Computed values

According to SCAN, GaZr<sub>2</sub> (I4/mcm, no. 140) has a volume of 20.2 Å³ per atom. When it is measured, the volume is 20.39 Å³/atom (diffraction).